| compound | symmetry | system | functional | result | experiment |
|---|---|---|---|---|---|
| Cu2F9K3Li | P-3m1, No. 164 | - | r²SCAN shifted to the HSE06 gap | onset of direct absorption at 10 per μm 1.11 eV | - |
| AsN2Nb4P | P-6m2, No. 187 | - | MACE-MPA-0 (machine-learned potential) | lowest optical phonon at the zone centre (negative if imaginary) 99.78 cm⁻¹ | - |
| AuBa2ClO2 | R-3m, No. 166 | neutral Ba monovacancy (VBa), 42-atom cell | LDA | calculated widest gap near the Fermi level 2.353 eV; calculated gap between filled and empty levels 0.000 eV | - |
| Rb3AgO2 | Ibam | - | MACE-MPA-0 (machine-learned potential) | formation energy -0.93 eV/atom | - |
| alpha-AuSe | - | - | rev-vdW-DF2 | volume 23.7 Å³/atom | volume = 23.11 Å³/atom (diffraction) |
| AsGa2Ge2 | I41/amd, No. 141 | - | r2SCAN | calculated band gap 0.00 eV | - |
| Cl2Er | P63/mmc, No. 194 | - | r²SCAN+D4 | barrier to sliding 0.74 meV/Å²; barrier to sliding, at the harder gap if there are two 0.74 meV/Å² | - |
| Cd2Zn4SeTe5 | P3m1 | - | PET-OMat-S (machine-learned potential) | elastic constant C44 15.49 GPa; Poisson's ratio (Hill average) 0.306; longitudinal speed of sound in a polycrystal 3.404 km/s; transverse speed of sound in a polycrystal 1.799 km/s; elastic Debye temperature 191.1 K | - |
| Cd2Mg3Se6Zn | P3m1, No. 156 | - | PBEsol | volume 26.2 Å³/atom | - |
| Ag4AuZn8 | Pmm2 | - | r2SCAN | formation energy -0.03 eV/atom | - |
| HfSc2TiZr4 | P4/mmm, No. 123 | - | r²SCAN with spin–orbit coupling | orbital moments (spins along b, Zr) -0.003 μB | - |
| CdCu2O4Ti | P2/c, No. 13 | - | HSE06 | calculated least direct gap 2.69 eV; calculated band gap with spin-orbit coupling 2.62 eV; density 5.66 g/cm³; energy above competing phases 43 meV/atom | - |
| FNaO4SZn | C2/c, No. 15 | neutral S monovacancy (VS), 32-atom cell | PBEsol | net spin moment of the cell 6 μB; largest spin moment on one atom 1.399 μB | - |
| Nb2NiPd | P4/mmm, No. 123 | - | r2SCAN | states at the Fermi level per eV per atom of its element (Nb 4d) 0.96; states at the Fermi level per eV per atom of its element (Ni 3d) 0.67; states at the Fermi level per eV per atom of its element (Pd 4d) 0.36 | - |
| K2PoBr6 | P21/c | - | r²SCAN+rVV10 | energy above hull 0.0 meV/atom; cohesive energy 2.70 eV/atom; density 4.17 g/cm³; formation energy with spin-orbit coupling -1.181 eV/atom | - |
| Nb6RuTi2 | C2/m, No. 12 | - | r2SCAN | states at the Fermi level 1.12 per eV per atom | - |